Calculated properties

Mn₉Au₃₁ (No. 83) by r²SCAN => formation energy relative to the convex hull 6 meV/atom, cohesive energy of the solid 3.59 eV atom⁻¹, total density of states (TDOS) at EF 0.31 per eV per atom, band-structure Sommerfeld coefficient γ_band 28.8 mJ/(mol K²), ρ_calc 16.11 g/cm³, energy of formation including the spin-orbit interaction -0.222 eV atom⁻¹
Li₆ZnGe₂ (No. 12) by r²SCAN => formation energy relative to the convex hull 33 meV/atom, cohesive energy of the solid 2.42 eV atom⁻¹, total density of states (TDOS) at EF 0.17 per eV per atom, band-structure Sommerfeld coefficient γ_band 3.60 mJ/(mol K²), ρ_calc 2.81 g/cm³
NiMnTe₃ (No. 148) by r²SCAN => formation energy relative to the convex hull 124 meV/atom, cohesive energy of the solid 3.19 eV atom⁻¹, total density of states (TDOS) at EF 0.61 per eV per atom, band-structure Sommerfeld coefficient γ_band 7.25 mJ/(mol K²), ρ_calc 6.92 g/cm³, energy of formation including the spin-orbit interaction -0.254 eV atom⁻¹
TiTe (No. 129), atomically thin sheet, 1 ML by PBEsol+DMFT => Sommerfeld coefficient 6.134 mJ/(mol K²)
WIr (No. 123) by GGA-PBEsol => softest optical mode frequency at q = 0 (negative if unstable) 125.3 cm-1, mean linear expansion coefficient α at 300 K 5.791 10⁻⁶/K, basal-plane linear expansion coefficient α⊥ at 300 K 5.184 10⁻⁶/K, c-axis coefficient of thermal expansion (CTE) at 300 K 7.004 10⁻⁶/K, overall Grueneisen parameter (T = 300 K) 2.342, isobaric heat capacity at 300 K 49.08 J/(mol K)
Cu₄IrO₄ (No. 71) by PET-OMat, harmonic, on a structure that the potential relaxed and DFT didn't => edge ratio ν_high/ν_low of the lowest-lying vibrational band gap predicted by an ML potential (1 for a gapless spectrum) 1.44, EZP (ML potential) 57.5 meV/atom, harmonic lattice entropy at 298 K from ML force field phonons 224.1 J/(mol K)
TiV₂WN₂(1 0 0) slab (No. 44), slab thickness = 3.9 Å by PBEsol+DMFT => Sommerfeld coefficient 9.480 mJ/(mol K²)
Mg₄Co (No. 15) by PBEsol+DMFT => Sommerfeld coefficient 27.840 mJ/(mol K²)
Ti₃Co₆Ni₂Pt (No. 12) by PBEsol+DMFT => Sommerfeld coefficient 62.23 mJ/(mol K²)
MnTaWO6 (P42nm) by r2SCAN+U => phonon entropy at 50 K 11.7 J/(mol K), phonon entropy at 100 K 44.1 J/(mol K), phonon entropy at 200 K 116.1 J/(mol K), phonon entropy at 298 K 177.3 J/(mol K), phonon entropy at 600 K 312.3 J/(mol K), phonon entropy at 1000 K 421.2 J/(mol K)
VCrN (No. 162) by PBEsol+DMFT => Sommerfeld coefficient 10.935 mJ/(mol K²)
Mn₂P (No. 194) by PBEsol+DMFT => Sommerfeld coefficient 8.805 mJ/(mol K²); vs expt.: Mn2P (P-62m): Sommerfeld coefficient = 23.7 mJ/(mol K²) (by adiabatic calorimetry)
ZnMnScS₄ (No. 74) by r²SCAN => phonon entropy at 50 K 15.4 J/(mol K), phonon entropy at 100 K 57.4 J/(mol K), phonon entropy at 200 K 140.0 J/(mol K), phonon entropy at 298 K 200.2 J/(mol K), phonon entropy at 600 K 316.4 J/(mol K), phonon entropy at 1000 K 403.9 J/(mol K)
Sr2ZrIrO6 (P21/c) by r²SCAN => formation energy relative to the convex hull 0.0 meV/atom, cohesive energy of the solid 6.07 eV atom⁻¹, total density of states (TDOS) at EF 0.36 per eV per atom, band-structure Sommerfeld coefficient γ_band 8.5 mJ/(mol K²), ρ_calc 7.06 g/cm³, energy of formation including the spin-orbit interaction -2.741 eV atom⁻¹
MnP-type PtGe (No. 62) by r²SCAN => constant-pressure heat capacity at 300 K 49.4 J/(mol K), specific heat capacity at 300 K 0.184 J g⁻¹ K⁻¹, Cel 0.4 J/(mol K)
Zr₅Ge₂Bi₂ (No. 64) by r2SCAN, harmonic, at constant volume => harmonic heat capacity CV at 298 K (r2SCAN) 214.2 J/(mol K)